Simulation summary

AuIn5Se8 (F-43m) / r2SCAN+rVV10 / volume 26.0 Å³ per atom
HgCdCs2Sb2 (No. 187) / mBEEF / formation energy -0.52 eV per atom
A15 AuNb3 / r2SCAN, intrinsic part, bands filled at 300 K (remark: without its moments) / spin Hall conductivity in r2SCAN -757 ħ/e S/cm / spin Hall conductivity in r2SCAN with the spin along its own flow 0 ħ/e S/cm
chalcopyrite BeSiAs2 / r2SCAN / powder d 23.1 pm/V / largest d with pump and harmonic polarised alike 31.5 pm/V / Miller ratio 0.036 pm/V
PtRaBr5Cl (No. 8) / mBEEF / hole mass (harmonic mean over directions) 1.913 m_e / energy of mixing from RaPtCl6 and RaPtBr6 in the R-3m structure 1.490 meV/atom
Ni4TiP2 (No. 136) / r2SCAN + SOC / magnetic anisotropy constant -0.060 MJ/m³ / magnetic anisotropy energy -0.030 meV per magnetic atom / spin magnetisation 0.10 T
Ru5Sc2SiB2 (No. 127) / r2SCAN / states at the Fermi level per eV per atom of its element (Sc 3d) 0.41 / states at the Fermi level per eV per atom of its element (Ru 4d) 1.13 / states at the Fermi level per eV per atom of its element (Si 3p) 0.17 / states at the Fermi level per eV per atom of its element (B 2p) 0.15
AgTe2S4 (C2/m) / r2SCAN+rVV10 / permittivity at 633 nm (ε1) 15 / permittivity at 633 nm (ε2) 15
YPO4 (P21/c) / r2SCAN / isochoric specific heat at 298 K 0.537 J/(g K)
Rh5MoMg2B2 (No. 127) / r2SCAN / permittivity at 633 nm (ε1) 7.4 / permittivity at 633 nm (ε2) 19
SrSeF6 (No. 166) / r2SCAN / nearest neighbours (Se–F) 1.94 Å / nearest neighbours (Sr–F) 2.68 Å
CuRh5S8 (F-43m) / r2SCAN / mean Bader basin volume (Cu) 13.9 Å³ / mean Bader basin volume (Rh) 14.8 Å³ / mean Bader basin volume (S) 18.7 Å³
NaO3 (No. 4) / r2SCAN / lowest optical phonon at the zone centre (negative if imaginary) 79.90 cm⁻¹
Cs8AuTl6In5 (R-3) / r2SCAN+rVV10 / density 5.90 g/cm³ / energy above competing phases 19 meV/atom / cohesive energy 2.14 eV/atom
MgAs2O4 (No. 135), T = 300 K / r2SCAN / median free path (heat carriers) 52 nm / median speed (heat carriers) 3.0 km/s / median lifetime (heat carriers) 17 ps
Ni2PrB2C (No. 139) / r2SCAN / colour CIELAB (L*) 75 / colour CIELAB (a*) 0.00 / colour CIELAB (b*) -4 / colour CIELAB (C*) 4
Cr4ZnGaC2 (P-6m2) / r2SCAN / log moment slope with log volume 1.17 / hydrostatic bulk modulus 134 GPa
W2B (No. 140), +1.8% shear deformation between [001] and [100] / r2SCAN / density of states within about 0.2 eV of the Fermi level 0.529 states/eV per atom / energy relative to the unstrained cell 2.088 meV/atom / shear stress 3.030 GPa
CH5PO3N2 (No. 2) / r2SCAN+rVV10 / nearest neighbours (H–O) 1.00 Å / nearest neighbours (H–N) 1.01 Å / nearest neighbours (C–N) 1.31 Å / nearest neighbours (P–O) 1.49 Å
A15 GaMo3 / r2SCAN / formation energy -0.19 eV per atom [experiment: formation enthalpy = -66.4 kJ/mol (powder, high-temperature direct synthesis calorimetry)]
ordered Sr0.5Ca1.5Ge (No. 26), Ho(Ca), 2a site, fractional coordinates 0, 0.33, 0.37, growth limit where the defect forms most readily / r2SCAN with HSE06 band edges / formation energy with Fermi level in mid gap -0.07 eV
monoclinic Ga2O3, S(O)–Zn(Ga) complex / HSE06 / metastable transition level above valence band (+1/0) 2.23 eV / metastable transition level below conduction band (+1/0) 1.95 eV / metastable transition level above valence band (0/-1) 1.70 eV / metastable transition level below conduction band (0/-1) 2.49 eV
P6/mmm TaB2(0001) on C2/c Ta2O5(100) / r2SCAN+rVV10 (remark: this method failed a lab check: work of separation) / work of separation 2.67 J/m²
SnSe5 (No. 12) / HSE06 / calculated band gap 0.78 eV
KLiPbO2 (C2/m) / r2SCAN+rVV10 / mean electron effective mass 0.99 electron masses
YSbO4 (No. 15) / r2SCAN / mean electron effective mass 0.43 electron masses
Pt2LaB (No. 180) / r2SCAN / elastic constant (C11) 197 GPa / elastic constant (C12) 121 GPa / elastic constant (C13) 111 GPa / elastic constant (C33) 159 GPa / elastic constant (C44) 33.8 GPa
Mn5GeSi2 (No. 38), (0 1 0)-oriented surface / r2SCAN / surface energy 1.72 J/m²
NiZr2Si3 (No. 69) / MACE-MPA-0 (machine-learned potential) / lowest optical phonon at the zone centre (negative if imaginary) 63.82 cm⁻¹
ReHoBa2O6 (No. 225) / HSE06 (remark: 4f levels left out) / calculated least direct gap 1.29 eV
Ru2BaO6 (No. 162) / HSE06 / calculated least direct gap 2.28 eV
FeYI (No. 164) / vdW-DF2 / density of states within about 0.2 eV of the Fermi level 0.534 states/eV per atom / spin polarisation near the Fermi level -9.66 % / largest spin moment on one atom 1.379 μB